Computed values

zinc-blende CdTe (F-43m) / r2SCAN / calculated band gap: 1.3 eV; vs experiment: band gap 1.44 eV (298 K)
BaMnBiSb (I4/mmm) / r2SCAN / density: 6.74 g/cm³ / cohesive energy: 3.31 eV/atom / states at Fermi level: 0.123 per eV per atom
MnRuP (P-62m) / r2SCAN / density: 7.75 g/cm³ / cohesive energy: 4.97 eV/atom / states at Fermi level: 0.27 per eV per atom
In3Ga4N2As5 (R3m) / PET-OMAD-S (machine-learned potential) / lowest optical phonon at the zone centre (negative if imaginary): 17.07 cm⁻¹
La2Be2SiO7 (P21) / r2SCAN / volume: 12 Å³/atom
ordered Mg0.375Cd0.625 (P3m1), +1.5% uniaxial strain along [1-100] / PBEsol / calculated band gap: 0.0 eV
ZrSe3 (P21/m), ultrathin sheet, 2 layers / PBE+D3(BJ) / cleavage energy: 0.5 J/m2
alpha-Ga, at 5 GPa / PBEsol / phonon-limited resistivity at 300 K: 11 μΩ cm; vs experiment: Ga (Cmce) at ambient pressure: resistivity 14.1 μΩ cm (printed as conductivity)
SmMg16Al12 (I-43m) / r2SCAN / volume: 20 Å³/atom
CaP2O6 (I41cd), no spin / r2SCAN / formation energy: -2.7 eV/atom; vs experiment: CaP2O6 (amorphous): formation enthalpy -587 kcal/mol (298 K)
hexagonal Rb2GeF6 (P63mc) / DD-r2SCANH with spin-orbit coupling / excess of the least direct gap over the band gap by DD-r2SCANH: 0.00 eV
AlBP2 (P-4m2), +1% uniaxial strain along [100] / PBEsol on HSE06 bands + spin-orbit coupling (remark: doubtful) / electron mobility at 300 K (mean over directions): 232.2 cm²/(V s) / electron mobility at 300 K (along the stress): 248.0 cm²/(V s) / electron mobility at 300 K (across the stress, on average): 224.2 cm²/(V s) / hole mobility at 300 K (mean over directions): 467.4 cm²/(V s) / hole mobility at 300 K (along the stress): 59.82 cm²/(V s) / hole mobility at 300 K (across the stress, on average): 671.2 cm²/(V s)
rock-salt CaSe (Fm-3m), at 2 GPa / GW (G0W0 from PBE) / calculated band gap: 3.5 eV; vs experiment: CaSe (NaCl type, Fm-3m) at ambient pressure: band gap 3.85 eV (single crystal, 2 K, indirect, X conduction band to Γ valence band)
SnO, doped with 10^19.6 cm⁻³ Na, grown at 400 °C with anion share 1 / r2SCAN (remark: in holes, at the solubility limit) / log10 of the doping limit per cm³: 19.58
Pd (Fm-3m) / SCAN / density of states within about 0.2 eV of the Fermi level: 2.022 states/eV per atom / mean Fermi velocity: 2.993 10⁵ m/s
1T-PtSe2 (P-3m1), sheet, 1 layer / LDA / cleavage energy: 0.4 J/m2
TlFe(SO4)2 (R-3) / r2SCAN+U / net magnetic moment: 0.0 μB/atom
HgPd2Se3 (P-3m1) / r2SCAN / density: 8.50 g/cm³ / energy above competing phases: -23 meV/atom / cohesive energy: 3.08 eV/atom / states at Fermi level: 0.14 per eV per atom
ScBH (R-3m) / r2SCAN / phonon-limited resistivity at 300 K: 17 μΩ cm
3C-SiC (F-43m), -2% uniaxial strain along [001] / PBE / volume: 10 Å³/atom; vs experiment: unstrained SiC (F-43m): volume 10.35 Å³/atom (diffraction)
Th2AsN2 (P-3m1) / r2SCAN+rVV10 / volume: 21 Å³/atom
Ca3AsCl3 (Pm-3m) / r2SCANh / calculated least direct gap: 2.77 eV / density: 2.64 g/cm³
antifluorite Li2Se / PBE+D3(BJ) / volume: 17 Å³/atom; vs experiment: volume 18.05 Å³/atom (diffraction)
MoGeSi (Pmn21), (100) surface, 6.8 Å film / LDA / work function: 4.7 eV
InAsF6 (R-3) / r2SCAN+rVV10 / calculated least direct gap: 3.95 eV
CuVF8 (Cmmm) / r2SCAN+U / volume: 12 Å³/atom
SnMgS2 (I4mm) / MACE-MPA-0+D3(BJ) (machine-learned potential) (remark: without LO-TO splitting) / highest zone-center phonon frequency: 320 cm-1
Th2Co15Cu2 (R-3m) / PBE / formation energy: -0.1 eV/atom
TaAu2 (P6/mmm) / r2SCAN / density: 18.59 g/cm³ / energy above competing phases: 43 meV/atom / cohesive energy: 4.99 eV/atom / states at Fermi level: 0.27 per eV per atom
B2 FeRh / r2SCAN / largest atomic moment: 3.43 μB / magnetisation: 1.92 T / size of the spin polarisation at Fermi level: 82 % / lead of parallel spins over the best other order: 28 meV per magnetic atom; vs experiment: ordered moment 3.3 μB (for Fe, in the antiferromagnetic phase, by neutron diffraction), saturation moment per atom 1.85 μB (CsCl-type, polycrystal, 52.0 at.% Rh; high-temperature ferromagnetic phase, extrapolated to 0 K, magnetization)
NaInO2 (R-3m) / PBE+D4 / volume: 13 Å³/atom
Pt2Si (I4/mmm), -1.5% biaxial strain in the (001) plane / PBEsol (remark: without LO-TO splitting) / highest zone-center phonon frequency: 353 cm-1